Simulation summary

At the DD-RSH-CAM level, a Se vacancy in Rb4Th2P6Se18 in P-1, #2 (2i Wyckoff site with reduced coordinates (0.27, 0.03, 0.98)) (remark: From another starting structure this defect rearranged the whole cell, so a lower form exists, its energies are upper limits, and its levels may be wrong) shows a (1+/0) donor level above the valence band of 0.45 eV and a (1+/0) donor level below the conduction band of 2.35 eV.
At the HSE12 level, the (1 0 0) face of NiCoLaP2 in I-4m2, #119 (t_film = 5.7 Å) (remark: doubtful: it includes the strain energy of another functional's geometry) shows a surface energy σ of 1.6 J/m2.
According to r²SCAN+SOC, electrons in Hg2ZnSe3 in Cc (remark: The undoped crystal's own electrons and holes change the coefficient by 10 μV/K or more up to 10¹⁸ per cm³ at 600 K and up to 10¹⁹ at 900 K, and the second set's often at heavier doping and lower temperature too. Those values hang on the gap, and on giving electrons and holes the same relaxation time. r2SCAN usually makes a gap too narrow. HSE06 gives these bands a gap of 0.47 eV) has a Seebeck coefficient α for a doping density of 1e+18/cm³ at 600 K of -84 μV K⁻¹ and a Seebeck coefficient α for a doping density of 1e+19/cm³ at 600 K of -77 μV K⁻¹.
According to r²SCAN+rVV10, amorphous Te30Ge28As23Se19 (remark: a learned potential made the glass) has a gravimetric density of 4.972 g/cm³, a tensile modulus of 22.348 GPa, a CN_avg of 2.813, a bond length averaged over all bonds of 2.540 Å and an energy of formation from the elements of 0.007 eV/atom.
According to HSE06, Co3KCs2Se6 in C2/m, #12 ((100) biaxial strain, ε_∥ = +2.4%, ε_⊥ = 0) has a min. optical phonon freq. at Γ (imag. as negative) of 32.60 cm-1.
According to r²SCAN+rVV10 with HSE06 band edges, F-43m ZnSe(110) on P63/mmc MoS2(0001) has a VBO (ZnSe − MoS2) of -0.48 eV and a CBO (ZnSe − MoS2) of 0.42 eV.
At the PET-MAD, harmonic, on a structure that the potential relaxed and DFT didn't level, ZrAu4O4 in Immm, #71 shows a wavenumber of the lowest-lying q = 0 optical phonon computed with an ML potential (negative for an unstable mode) of 56 cm-1, a ML-potential frequency of the top Gamma-point phonon excluding the LO shift of 678 cm-1, a MLIP-predicted frequency of the softest cell-doubling mode (negative for an unstable mode) of -26 cm-1, a wavenumber of the largest imaginary mode from a machine-learned force field (written as negative, 0 if absent) of -26 cm-1 and a MLIP maximum phonon frequency of 701 cm-1.
At the r2SCAN level, Ag3GeP7 in P2_1/m, #11 shows an EFG V_zz (Ge) of -6.60 ×10²¹ V/m², an asymmetry parameter of the electric field gradient at Ge of 0.72, an unsigned quadrupole coupling constant (QCC) of Ge of 31.3 MHz and a highest Ge NQR frequency of 4.98 MHz.
According to r2SCAN, InV4Nb in F-43m, #216 (remark: With all its spins parallel, the crystal lies 0.22 meV per spin above this order in r2SCAN, which is far less than in the model. So its spins don't follow the model, and none of these values can be relied on) has an antiferromagnetic ordering temperature of 19 K, a T_MF of 43 K, a Curie–Weiss temperature of -90 K, a total magnon bandwidth W_mag of 100 meV, a maximum spin-wave velocity of 36 km/s and a min. magnon speed of 24 km/s.
According to r²SCAN+rVV10, the (100) surface of C2H10CdCl4N2 in P21/c (ending in half a plane of Cd over Cl, from the bulk band edges) has a surface electron affinity of 3.6 eV.
At the r²SCAN+rVV10 level, ScCe2Cs2S6 in C2/m, #12 shows a per-atom electron population of the occupied Cs(5p) states of 6.0, an occupied Cs 5p band centre relative to E_F of -8.87 eV, a per-atom electron population of the occupied Ce(5d) states of 2.0, a per-atom electron population of the occupied Ce(4f) states of 1.1, an occupied Ce 4f band centre relative to E_F of -0.92 eV and a per-atom electron population of the occupied Sc(3d) states of 1.5.
According to r2SCAN, VLa3PbO8 in Cmcm, #63 (temp. 600 K) has a median group velocity of heat-carrying phonons along the direction of lowest thermal conductivity of 1.7 km/s and a median τ_ph (heat carriers, lowest-κ direction) of 6.2 ps.
According to r2SCAN, Y3Ca2Si3O13 in P6_3/m, #176 has an average Bader volume of Ca of 11.8 Å^3, an average Bader volume of Y of 12.4 Å^3, an average Bader volume of Si of 2.8 Å^3 and an average Bader volume of O of 14.8 Å^3.
According to r2SCAN, the (0001) face of Mn5Ge3 in P6_3/mcm, #193 has a work function φ of 4.0 eV.
At the r²SCAN+rVV10 level, BiCdSb in P3m1, #156 shows a wavelength of the reflectance dip of 630 nm and a reflectivity at the bottom of the spectral dip of 75 %.
At the r²SCAN+rVV10 level, a film of Cr(110) on ZrSiO4(100) (remark: this method failed a lab check: a work of adhesion's change between two substrates) shows a work of separation W_sep of 1.42 J/m2.
According to r²SCAN shifted to the HSE06 gap, GdCa2SbO6 in Pc, #7 has a direct absorption onset at α = 1 μm⁻¹ of 5.95 eV, a computed offset of the absorption onset above the band gap of 0.24 eV, a direct absorption onset at α = 10 μm⁻¹ of 6.22 eV, an α_direct at λ = 589 nm of 0.00 per μm and an ideal solar conversion efficiency of a 0.5 micron thick PV cell without phonon-assisted absorption of 0.0 %.
At the r2SCAN level, RuYbRa2O6 in Fm-3m, #225 shows a conduction-band density-of-states effective mass of 12 mₑ, an effective density of states in the conduction band at 300 K of 1.1e+21 per cm³, a spacing of the two lowest conduction bands in the spin channel of the CBM of 0.47 eV, an effective mass of holes of 4.5 mₑ, a density-of-states mass m_d* for holes of 5.5 mₑ and a valence-band effective DOS at 300 K of 3.3e+20 per cm³.
According to r2SCAN, PtZr4 in I4/mmm, #139 has a plasma energy ħω_p of 4.15 eV, a root-mean-square Fermi velocity of 3.86 ×10⁵ m/s, a λ × ρ_0 of 11.9 ×10⁻¹⁶ Ω m², a ħω_p,min of 2.90 eV, a maximum plasma energy ħω_p of 4.65 eV and a ρλ along the most favorable axis of 9.71 ×10⁻¹⁶ Ω m².
According to r²SCAN with HSE06 band edges, Al on Zr's site in Ca2ZrO4 in Pbam (in the growth that favours it most) has an E_form at the VBM (q = +1) of 1.59 eV, an E_form at the VBM (q = 0) of 2.08 eV and an E_form at the VBM (q = -1) of 3.38 eV.
According to HSE06, interstitial H in Ga2Ag2TeSe3 in C2, #5 has a (1+/1-) transition level above the valence band of 1.13 eV and a (1+/1-) transition level below the conduction band of 0.23 eV.
According to r2SCAN, amorphous As46Se19Te19S16 (remark: a learned potential made the glass) has a DC dielectric constant of 12.596.
As measured, Ca3AsN (Pnma) has a volume of 21.54 Å³/atom (diffraction). At the r²SCAN+rVV10 level, Ca3AsN in Pm-3m, #221 shows a mean atomic volume of 21 Å³/atom.
According to LDA, a sheet of NiTe (remark: doubtful: it includes the strain energy of another functional's geometry) has a formation energy per atom of 0.0 eV/atom.
According to r²SCAN+rVV10, amorphous Zr77Zn13Nb5Te5 oxide (remark: a learned potential made the glass; this method failed its lab check; its conductivities tend to be low) has an Allen–Feldman κ at 100 K of 0.475 W/m·K, an Allen–Feldman κ at 150 K of 0.668 W/m·K, an Allen–Feldman κ at 200 K of 0.804 W/m·K, an Allen–Feldman κ at 250 K of 0.899 W/m·K, an Allen–Feldman κ at 400 K of 1.05 W/m·K and an Allen–Feldman κ at 500 K of 1.09 W/m·K.
According to r2SCAN, sodium tetratitanate (Na2Ti4O9) in C2/m, #12 (remark: has imaginary modes) has a highest longitudinal-optic (LO) polar mode frequency of 976 cm-1.
According to HSE06+D3, europium (Eu) in Im-3m, #229 (remark: in the listed cell's axes, as a mean over any domains of the calculated Cmme structure) has an elastic constant C11 of 20.8 GPa, an elastic constant C12 of 10.5 GPa, an elastic constant C13 of 10.5 GPa, an elastic constant C33 of 20.8 GPa, an elastic constant C44 of 17.7 GPa and an elastic constant C66 of 17.7 GPa.
According to r2SCAN, Sn4Pt in Ccce, #68 ([100] axis strained uniaxially by +0.5%) has a density of states within about 0.2 eV of the Fermi energy of 0.280 states/eV per atom, an elastic strain energy of 0.234 meV/atom and a uniaxial stress (tension positive) of 0.554 GPa.
At the r2SCAN level, neodymium(III) formate (Nd(HCO2)3) in R3m, #160 shows a modulus of elasticity in shear of 33.1 GPa, a tensile modulus of 87.7 GPa, a Poisson's coefficient ν of 0.33, a volumetric mass density of 3.51 g/cm³, a bulk modulus −V(∂P/∂V) of 83.3 GPa and a universal anisotropy of 0.44.
According to r²SCAN+rVV10, 1L-InSe in contact with Re(10-10) (remark: the sheet didn't stay whole) has a work of separation without relaxation of 3.772 J/m2, an equilibrium interlayer distance d_eq of 1.906 Å, a work function Φ of the contact of 4.812 eV and a vacuum level shift on adding the 2D layer of 0.335 eV.
At the r2SCAN level, Ga2Pd4YLa in P-6m2, #187 shows a bulk elastic modulus of 103 GPa.
At the r2SCAN level, Ca2(CO3)F2 in Pbcn shows an axial strain ε_a (%) at a volume strain of 1% of 0.27, a percent change in lattice parameter b per 1% change in volume of 0.01 and an axial strain ε_c (%) at a volume strain of 1% of 0.73.